Simulation summary

Calculations on Fe2Ni [Cmcm] with r²SCAN yield a per cent change in a-axis length for a unit-cell volume change of 1 per cent of 0.30, an axial strain ε_b (%) at a volume strain of 1% of 0.41 and a percent c-axis strain at 1% volumetric strain of 0.28. Calculations on Ba8AuN2 [C2/m] with r2SCAN+rVV10 yield an elastic tensor component C46 of 1.0 GPa. With r2SCAN+rVV10, we obtain for Al-Si-O-N glass (cation ratio Al:Si = 69:31, N/(N+O) = 0.32) (remark: a learned potential made the glass) a density ρ of 3.05 g/cm3. Calculations on Tl(0001) on ZrO2(210) (polar orthorhombic hafnia structure) with r2SCAN+rVV10 (remark: this method failed a lab check: a work of adhesion's change between two substrates) yield a W_sep of 0.63 J/m^2, a work of adhesion (capped at twice the metal surface energy) of 0.63 J/m^2 and a Young's contact angle of 70 deg. With HSE, we obtain for Zr2ReRh [P4/mmm] (at the lattice parameters of Zr2FeRh) a computed VBM–CBM gap of 0.00 eV. With LAK, we obtain for Mg7Li [P-6m2] a mean atomic volume of 21.9 Å³/atom. Calculations on NbMoSSe3 [P3m1] with rVV10 yield a mean atomic volume of 21.4 Å³/atom. Calculations on MnF2(100) covered by YPt3(110) with r2SCAN+rVV10 yield a d_min (film–substrate) of 2.19 angstrom and an interfacial dipole of -1.01 eV. With r²SCAN, we obtain for ZnAl2GeN4 [I-42m] a constant-volume temperature coefficient of the bandgap at room temperature of -0.37 meV/K, an electron-phonon zero-point renormalization of the band gap (fixed lattice) of -282 meV and a constant-volume vibrational band-gap renormalisation at room temperature of -338 meV. Calculations on ZrAs2O6F2 [P-3m1] (P = 6 GPa) with GW (G0W0@HSE06) yield a computed VBM–CBM gap of 6.98 eV. With r²SCAN, we obtain for Ru6Ga5Ge [Cmmm] a position of the reflectivity dip of 640 nm and a reflectivity at the dip wavelength of 24 %. With HSE, we obtain for K2Mn2US6 [C2/m] a computed VBM–CBM gap of 0.07 eV. With r2SCAN+U shifted to the HSE06 gap, we obtain for Cs2VF6 [Cmcm] a n_a(589 nm) of 1.57, a refractive index n_b at 589 nm of 1.59 and a RI at 589 nm (along c) of 1.55. With r²SCAN, we obtain for Ag4In5 [C2/m] an Ag-4d N(E_F) per eV per Ag atom of 0.048, an In-5s N(E_F) per eV per In atom of 0.12 and an In-5p N(E_F) per eV per In atom of 0.38. Calculations on anticotunnite dimagnesium silicide with r²SCAN (remark: metallic, and in good metals electrons carry most of the heat) yield a κ_e (Wiedemann–Franz, 300 K) of 12 W/(m·K), a ratio of bulk to shear moduli (K/G) of 1.90, a P-wave velocity V_P of 6.86 km/s, a S-wave velocity V_S of 3.82 km/s, a mean sound velocity v_m of 4.25 km/s, a Θ_D of 470 K and a minimal lattice thermal conductivity (k_min) of 1.1 W/(m·K). Measurements on Mg2Si (Fm-3m) find a mean speed of sound of 5.35 km/s (resonant ultrasound) and a Debye temperature of 450 K. With PBEsol, with HSE06's band energies, we obtain for Bi2OS2 [P4/nmm] an electron mobility weighted by the density-of-states effective mass to the power 3/2 of 280 cm²/Vs and an electron mobility along [001] (tetragonal) or [0001] (trigonal or hexagonal) of 3 cm²/Vs. Calculations on Tl2HgSnS4 [I-42m] with r2SCAN+rVV10 yield an electric field gradient (EFG) V_zz at thallium nuclei of -6.53 ×10²¹ V/m², an electric field gradient (EFG) V_zz at tin nuclei of -3.55 ×10²¹ V/m², an electric field gradient asymmetry η at the tin nucleus of 0.00, an electric field gradient (EFG) V_zz at sulfur nuclei of 10.1 ×10²¹ V/m² and an electric field gradient asymmetry η at the sulfur nucleus of 0.93. Calculations on Ba2AgO2F [R-3m] with r²SCAN yield a G of 13.0 GPa, an E of 36.0 GPa, a Poisson's ratio σ of 0.38, a density ρ of 5.32 g/cm3, a bulk modulus B of 48.0 GPa and a universal anisotropy index A^U of 0.24. Calculations on Bi3InMo2O12 [C2/c] with r²SCAN yield a G of 36.1 GPa, an E of 91.7 GPa, a Poisson's ratio σ of 0.27, a density ρ of 7.27 g/cm3, a bulk modulus B of 63.2 GPa and a universal anisotropy index A^U of 0.53. With r²SCAN, we obtain for Sc4Ga2O [I4/mmm] a ΔE_f of -1.37 eV/atom. Calculations on ZrAuZn4 [P6/mmm] with r2SCAN+SOC yield an average DOS within approximately ±0.2 eV of the Fermi level of 0.395 states/eV per atom. With r²SCAN, we obtain for Pd2Ag2Ga7 [C2/m] an electric field gradient (EFG) V_zz at silver nuclei of 3.79 ×10²¹ V/m² and an electric field gradient asymmetry η at the silver nucleus of 0.53. With r²SCAN, we obtain for Zr2Ni3RhSi4 [P-4m2] an electric field gradient (EFG) V_zz at zirconium nuclei of 2.65 ×10²¹ V/m², an electric field gradient asymmetry η at the zirconium nucleus of 0.27, a Zr quadrupolar coupling constant C_Q (absolute value) of 11.3 MHz, a highest NQR transition frequency for Zr of 3.33 MHz, an electric field gradient (EFG) V_zz at rhodium nuclei of -4.10 ×10²¹ V/m² and an electric field gradient asymmetry η at the rhodium nucleus of 0.00. Calculations on SrAg3Ga2 [P6/mmm] with GGA-PBEsol yield a ΔE_f of -0.27 eV/atom.